According to HSE06, the potassium sodium bismuth bromide KNa2BiBr6 (R3) ((0001) plane strained biaxially by +0.8%) has a mean atomic volume of 35 Å³ per atom. According to r2SCAN+rVV10, the mercury antimonide HgSb2 (Cmcm) has a mean atomic volume of 29 Å³ per atom. At the MACE-MPA-0 (machine-learned potential) level, NiAuSnBi intermetallic (P3m1) shows a mean atomic volume of 22 Å³ per atom. At the r2SCAN+rVV10 level, C16H13NO3S (P-1) shows a mean atomic volume of 10 Å³ per atom. At the r2SCAN level, cubic Sc2O3 (Ia-3) shows a mean atomic volume of 12 Å³ per atom. As measured, it has a volume of 11.96 Å³/atom (diffraction). At the r2SCAN level, CrIr intermetallic (P4/mmm) shows a mean atomic volume of 14 Å³ per atom. At the r2SCAN level, the tantalum niobium molybdenum phosphide TaNbMoP3 (Amm2) shows a mean atomic volume of 15 Å³ per atom. At the r2SCAN+D3(BJ) level, BiGaO6S (P312) shows a mean atomic volume of 11 Å³ per atom. According to PET-MAD-S 1.6 (machine-learned potential), CGe6Si3 (R3m) ((0001) plane strained biaxially by +1.2%) has a mean atomic volume of 20 Å³ per atom. At the PBEsol level, HfMnAu4 intermetallic (P4/mmm) (at 8 gigapascals) shows a mean atomic volume of 16 Å³ per atom. At the r2SCAN level, Sc2S3 (P-1) shows a mean atomic volume of 21 Å³ per atom. According to rVV10, HHfITe (Cm) has a mean atomic volume of 23 Å³ per atom. According to HSE06+D3, the rhodium gallium bromide RhGaBr6 (C2) has a mean atomic volume of 28 Å³ per atom. At the r2SCAN level, LaMgPdSi2 (I-4m2) shows a mean atomic volume of 19 Å³ per atom. At the PBEsol level, In4AgAl3 (P4/mmm) shows a mean atomic volume of 21 Å³ per atom. At the r2SCAN level, the silver copper oxide AgCuO2 (P2/m) shows a mean atomic volume of 12 Å³ per atom. As measured, AgCuO2 (R-3m) has a volume of 12.39 Å³/atom (diffraction). At the PBEsol level, the magnesium tin nitride MgSnN2 (I-42d) (-2% [100] uniaxial strain) shows a mean atomic volume of 14 Å³ per atom. According to LDA, Ga2SeTe2 (Imm2) ((001) plane strained biaxially by +2%) has a mean atomic volume of 28 Å³ per atom. At the r2SCAN+D3 level, the rubidium copper vanadium sulfide Rb2CuVS4 (Fddd) shows a mean atomic volume of 26 Å³ per atom. When it is measured, the volume is 26.55 Å³/atom (293 K, diffraction). At the r2SCAN+rVV10 level, the yttrium tin telluride YSnTe (P4/nmm) shows a mean atomic volume of 28 Å³ per atom. At the r2SCAN level, NaCeSn intermetallic (P63/mmc) shows a mean atomic volume of 30 Å³ per atom. According to r2SCAN+D3(BJ)-ATM, Zr2Pt2GaBi intermetallic (I-42d) has a mean atomic volume of 21 Å³ per atom. According to HSE06, TaTi2Al4 (I4/mmm) has a mean atomic volume of 16 Å³ per atom. According to r2SCAN, Sc4Rh2PtZn intermetallic (R-3m) has a mean atomic volume of 17 Å³ per atom.